Calculated properties

Crystal  Symmetry  Case  Method  Remark  Result  experiment
(110) cubic CoPtZn2 surface  Fm-3m  4.2-Å-thick slab  LDA+SOC  -  net magnetic moment μ 0.3 μB per atom  -
(116) tetragonal In2AlAs3 surface  I-4m2  terminated by In2AlAs3 over In2AlAs3  r2SCAN+rVV10  -  outward displacement of the outermost In atoms relative to the slab centre -0.43 angstrom; outward displacement of the outermost Al atoms relative to the slab centre -0.55 angstrom  -
monoclinic TaNbNiP  P21/m  -  r2SCAN  metallic, and in good metals electrons carry most of the heat  B/G 1.91; compressional wave velocity 6.18 km s⁻¹; transverse elastic wave velocity v_t 3.43 km s⁻¹; v_m 3.82 km s⁻¹; θ_D 468 K; minimum lattice thermal conductivity κ_min 1.2 W/(m·K)  -
SrLi2Se2  I41/amd  -  SevenNet-0+D3(BJ) (machine-learned potential)  without LO-TO splitting  highest Γ-point phonon frequency 494 cm^-1  -
Mg3MoO6  R-3  -  r2SCAN+SOC  -  valence-band spin splitting 0.00 meV; α (VB spin splitting) 0.00 eV Å; conduction-electron spin splitting 0.00 meV; conduction-band spin-splitting coefficient α 0.00 eV Å  -
La3Ag2Sn4  C2/m  -  r2SCAN  -  reflectivity for light of wavelength 450 nm 51 %; reflectivity for light of wavelength 550 nm 49 %; reflectivity for light of wavelength 633 nm 49 %; reflectivity for light of wavelength 650 nm 49 %  -
tetragonal Li6S2Se  I4/mmm  -  PBEsol  doubtful  electron effective mass m* 0.39 mₑ  -
rhombohedral ZrTa(PO4)3  R3c  -  r2SCAN  -  frequency of the highest phonon mode 1289 cm^-1; average phonon frequency ⟨ω⟩ 501 cm^-1; T_D derived from the average phonon frequency 961 K; largest phonon DOS gap 273 cm^-1; vibrational zero-point energy 93.2 meV per atom; specific heat at constant volume at 298 K 0.490 J g⁻¹ K⁻¹  -
tetragonal BaMg2IrZn  P4/mmm  -  r2SCAN  -  DOS at E_F 0.52 per eV per atom  -
monoclinic Pb2As2O5  P21/c  -  HSE06  -  calculated band gap 3.9 eV  -
trigonal Ca2TiF6  P-31m  -  r2SCAN+U  the magnetic order is undecided  max. atomic moment 1.45 μ_B; net magnetization 0.18 T; energy change from FM to the most stable non-FM ordering 0.0 meV per magnetic atom  -
monoclinic Y2PtSn  P21/m  -  r2SCAN+rVV10  -  ρ 8.22 g cm⁻³; energy relative to competing phases 2 meV per atom; atomization energy per atom 5.67 eV/atom; DOS at the Fermi level 0.24 per eV per atom  -
tetragonal Cs2FeBrF6  I4/mmm  -  PBEsol+SOC  -  largest on-site spin moment 4.068 μ_B; maximum absolute local orbital moment 0.014 μ_B  -
orthorhombic GaB3N2P2  Imm2  -  PET-OMat-S (machine-learned potential)  doubtful: it includes the strain energy of another functional's geometry  formation energy -0.1 eV/atom  -
HfNb2Ga  Cmcm  -  r2SCAN  -  modulus of rigidity (G) 58.7 GPa; Young's modulus E 156 GPa; Poisson ratio (ν) 0.33; ρ 9.82 g cm⁻³; bulk modulus (K) 150 GPa; universal anisotropic index 0.82  -
monoclinic Eu2UO5  C2/c  -  r2SCAN  -  calculated band gap 0.0 eV  -
orthorhombic AuTaS3  Pnma  -  r2SCAN  -  main component V_zz of the EFG tensor at Ta -21.8 ×10²¹ V/m²; unsigned quadrupole coupling constant (QCC) of Ta 1671 MHz; max. NQR freq. (Ta) 356 MHz  -
monoclinic AgAu5  Cm  -  r2SCAN  -  main component V_zz of the EFG tensor at Ag 2.39 ×10²¹ V/m²; η of the EFG at Ag 0.53  -
orthorhombic BaMgO2  Cmcm  O monovacancy, Wyckoff position 4a (0, 0, 0)  r2SCAN with HSE06 band edges  further charges may be stable  (+/2+) thermodynamic transition level above the valence band edge 2.38 eV; (+/2+) thermodynamic transition level below the conduction band edge 2.31 eV; (0/+) thermodynamic transition level above the valence band edge 3.48 eV; (0/+) thermodynamic transition level below the conduction band edge 1.20 eV  -
monoclinic Na3Sr2OsO6  C2/m  -  r2SCAN  -  NN Os–O separation 2.00 angstrom; NN Na–O separation 2.31 angstrom; NN Sr–O separation 2.46 angstrom  -
monoclinic CoCuInSb  P2/m  -  PBEsol+DMFT  -  largest local d moment surviving at long times in the paramagnet 0.243 μ_B; maximum equal-time d-shell moment 1.417 μ_B; ratio of the quasiparticle effective mass to the band mass 1.332  -
ScZr2Zn3  P4/mmm  (101) surface, 12.4 Å film  r2SCAN  -  mean nearest-neighbour distance 2.817 angstrom; slab thickness between the outermost nuclei 11.41 angstrom; shortest nearest-neighbor distance 2.747 angstrom  -
tetragonal Ti5Ge2Sb  I4/mcm  -  r2SCAN  -  density of states within about 0.4 eV of the Fermi energy 0.945 states/eV per atom  -
orthorhombic Sc4HfSb5  Immm  -  r2SCAN+rVV10  -  V/N 25 Å3/atom  -
wurtzite ZnTe  P63mc  +1.5% biaxial strain in the (10-10) plane  r2SCAN  -  lowest Γ-point phonon frequency excluding acoustic modes (imaginary reported as negative) 43.90 cm^-1; isotropic average of the lattice thermal conductivity tensor at 300 K 13.51 W/(m·K); κ_L (⊥ c, 300 K) 13.62 W/(m·K); c-axis lattice thermal conductivity at 300 K 13.29 W/(m·K); isotropic average of the lattice thermal conductivity tensor at 300 K in the absence of isotopic disorder 14.04 W/(m·K)  unstrained ZnTe (F-43m): thermal conductivity 0.18 W/(cm K) (300 K, lattice part); unstrained ZnTe (cubic, F-43m): thermal conductivity 0.18 W/(cm K) (300 K)
tetragonal IrNiCu  I4mm  -  HISS  -  V/N 12 Å3/atom  -
monoclinic C4H6ClCuN10  P2/c  -  r2SCAN+rVV10  -  hole eff. mass (c direction) 1.8 mₑ  -
wurtzite GaN  P63mc  -  r2SCAN, from the elastic constants  -  polycrystalline longitudinal sound velocity 7.56 km s⁻¹; S-wave velocity V_S of the polycrystalline aggregate 4.32 km s⁻¹; elastic Debye temperature 635 K  longitudinal speed of sound 8 km/s (wurtzite), transverse speed of sound 4.44 km/s (from the single-crystal elastic constants), Debye temperature 600 K (wurtzite)
orthorhombic ScVRu  Cmcm  -  r2SCAN  -  DOS at E_F 0.64 per eV per atom  -
bixbyite-type Ni2O3  -  -  r2SCAN+U  -  stiffness matrix element C11 301 GPa; stiffness matrix element C12 131 GPa; stiffness matrix element C44 86.5 GPa  -
orthorhombic GaRhSe3  Pnma  temperature: 300 K  r2SCAN+rVV10  -  50% quantile of the κ_L-weighted phonon frequency distribution for a 100 nm grain size 63 cm^-1; 90% quantile of the κ_L-weighted phonon frequency distribution for a 100 nm grain size 107 cm^-1  -
Ba2Au3Al  Pmm2  -  r2SCAN  -  V/N 28 Å3/atom  -